Calculated properties

We ran r²SCAN+rVV10 with HSE06 band edges on antisite Se on the Zn sublattice in ordered Cd0.5Zn0.5Se (Pmn21) and found that its zero phonon line (hole capture at charge -2) is 1.15 eV, its relaxation energy (hole capture at charge -2) is 0.27 eV, its emission peak if radiative (hole capture at charge -2) is 0.87 eV and its emission width at 300 K (hole capture at charge -2) is 0.28 eV.

We ran DFT (r2SCAN) on Ca3AgIn2 (Cmmm) (remark: metallic, and in good metals electrons carry most of the heat) and found that its bulk over shear modulus is 2.64, its longitudinal sound speed is 3.54 km/s, its transverse sound speed is 1.78 km/s, its mean sound speed is 1.99 km/s, its Debye temperature is 197 K and its minimum lattice thermal conductivity is 0.44 W/(m K).

When an O atom occupying a P lattice site in chalcopyrite GaAs0.5P0.5 (I-42d) is calculated with hybrid DFT (HSE06), the transition level above valence band (+1/0) is 1.18 eV, the transition level below conduction band (+1/0) is 0.87 eV, the transition level above valence band (0/-1) is 1.56 eV and the transition level below conduction band (0/-1) is 0.50 eV.

We ran DFT (r2SCAN) on SrCu4Zn4 (I4/m) and found that its unscreened plasma energy of free electrons is 5.49 eV, its least unscreened plasma energy over polarisations is 5.07 eV, its lowest plasmon is 11.02 eV, its plasmonic quality −ε1/ε2 at 633 nm is 1.4, its sunlight absorbed by an opaque piece is 26 % and its daylight through a 10 nm film is 38 %.

When hole carriers in Cu2CdSnSe2S2 (Fmm2) is calculated with r²SCAN with spin–orbit coupling (remark: The undoped crystal's own electrons and holes change the coefficient by 10 μV/K or more up to 10¹⁸ per cm³ at 300 K, up to 10¹⁹ at 600 K and up to 10²⁰ at 900 K, and the second set's often at heavier doping and lower temperature too. Those values, of which some even have their sign reversed, hang on the gap, and on giving electrons and holes the same relaxation time. r2SCAN usually makes a gap too narrow. HSE06 gives these bands a gap of 0.82 eV), the Seebeck coefficient at 300 K (doping 1e+18 per cm³) is 363 μV/K, the Seebeck coefficient at 300 K (doping 1e+19 per cm³) is 367 μV/K, the Seebeck coefficient at 300 K (doping 1e+20 per cm³) is 199 μV/K and the Seebeck coefficient at 300 K (doping 1e+21 per cm³) is 71 μV/K.

When AlSbSe3 (Cmc21) is calculated with r²SCAN+rVV10 and r²SCAN, the mean longitudinal polar phonon is 21 meV.

We ran DFT (r2SCAN) on Fe12CoGe3 (Pm-3m) and found that its electrons per atom (filled shells, Fe 3d) is 6.8, its band centre from the Fermi level (filled shells, Fe 3d) is -2.73 eV, its electrons per atom (filled shells, Co 3d) is 7.7, its band centre from the Fermi level (filled shells, Co 3d) is -3.32 eV, its electrons per atom (filled shells, Ge 4s) is 1.5 and its band centre from the Fermi level (filled shells, Ge 4s) is -10.16 eV.

We ran DFT (r2SCAN) on RuRh (P-3m1) and found that its reflectance (450 nm) is 74 %, its reflectance (550 nm) is 72 %, its reflectance (633 nm) is 71 % and its reflectance (650 nm) is 70 %.

We ran hybrid DFT (HSE06) on BaCaPa2O7 (I-4m2) and found that its calculated band gap is 5.05 eV.

We ran PET-OMat-S (machine-learned potential) on Zr2MoSi6 (C222) and found that its lowest optical phonon at the zone centre (negative if imaginary) is 130.9 cm⁻¹.

When Mn(HF2)F3 (C2/c) is calculated with r²SCAN+U+rVV10, the effective density of valence states at 300 K is 2.7e+20 per cm³, the distance to the next valence band of its spin is 0.03 eV and the distance to the valence top of the other spin is 0.56 eV.

We ran r²SCAN+rVV10 on chalcopyrite CuAlSe2 and found that its density is 4.83 g/cm³, its energy above competing phases is -35 meV/atom and its cohesive energy is 4.06 eV/atom. In experiments on it, the density is 4.7 g/cm³ (chalcopyrite).

We ran rVV10 on 2H-MoTe2 (+0.75% biaxial strain in the (11-20) plane) and found that its volume is 26.9 Å³ per atom. Measurements on unstrained MoTe2 (P63/mmc) find a volume of 24.96 Å³/atom (diffraction).

When Li2ZnGeS4 (I-42m) is calculated with DFT (r2SCAN), the density is 2.953 g/cm³, the mean distance to the nearest neighbour is 2.286 Å, the lattice constant a is 5.273 Å, the lattice constant c is 11.33 Å and the mean distance from the Li site to its 4 nearest neighbours is 2.393 Å. As measured, Li2ZnGeS4 (α, orthorhombic) has a density of 2.922 g/cm³ (X-ray density).

When antisite Si on the N sublattice in Ca4SiN4 (P21/c) (site 4e at 0.4 0.53 0.6) is calculated with r²SCAN with HSE06 band edges (remark: further charges may be stable), the zero phonon line (hole capture at charge -1) is 1.82 eV, the relaxation energy (hole capture at charge -1) is 0.56 eV, the mean phonon energy (hole capture at charge -1) is 52 meV, the lower bound on the Huang Rhys factor (hole capture at charge -1) is 10.7, the classical barrier to nonradiative capture (hole capture at charge -1) is 0.72 eV and the emission peak if radiative (hole capture at charge -1) is 1.26 eV.

When Sr2WAlO6 (Fm-3m) is calculated with PET-MAD-S 1.6 (machine-learned potential), the bulk modulus is 183 GPa.

We ran r²SCAN-L on In2BiSb3Te2 (P1) (remark: doubtful: it includes the strain energy of another functional's geometry) and found that its energy of mixing from InSb2Te and InBi2Te in the P-1 structure is -5.791 meV/atom.

We ran hybrid DFT (HSE06) on Cs2KH6N3 (Cm) and found that its formation energy is -0.33 eV per atom.

We ran DFT (r2SCAN) on ordered Mo0.5W0.5Si2 (P4/nmm) and found that its volume is 13.4 Å³ per atom.

We ran DFT (r2SCAN) on Ni5Pd (Cmmm) and found that its electrons per atom (filled shells, Ni 3d) is 8.8, its band centre from the Fermi level (filled shells, Ni 3d) is -2.27 eV, its electrons per atom (filled shells, Pd 4d) is 9.3 and its band centre from the Fermi level (filled shells, Pd 4d) is -3.77 eV.

We ran rVV10 on Mg2HgI4 (R-3m) and found that its elastic constant C13 is 8.40 GPa, its elastic constant C33 is 23.13 GPa, its elastic constant C44 is 5.90 GPa and its Poisson's ratio (Hill average) is 0.277.

We ran HSE06 with spin–orbit coupling on electrons in Cu2InAlS4 (I-4) and found that its Seebeck coefficient at 900 K (doping 1e+18 per cm³) is -448 μV/K, its Seebeck coefficient at 900 K (doping 1e+19 per cm³) is -256 μV/K and its Seebeck coefficient at 900 K (doping 1e+20 per cm³) is -100 μV/K.

When a vanadium atom occupying a U lattice site in UO2Cl2 (Pnma) (in equilibrium with the phases into which the crystal would decompose) is calculated with r²SCAN with HSE06 band edges, the formation energy with Fermi level at valence band top (charge +1) is 1.44 eV, the formation energy with Fermi level at valence band top (charge 0) is 2.82 eV and the formation energy with Fermi level at valence band top (charge -1) is 4.41 eV.

We ran DFT (r2SCAN) on the Zn 2p core level of Zn2Ti3O8 (P4332) (reference: zinc, in space group 194) and found that its binding energy from the valence band top is 1019.16 eV, its binding energy shift is -2.64 eV, its initial state part of the shift is -4.44 eV and its screening part of the shift is 1.79 eV.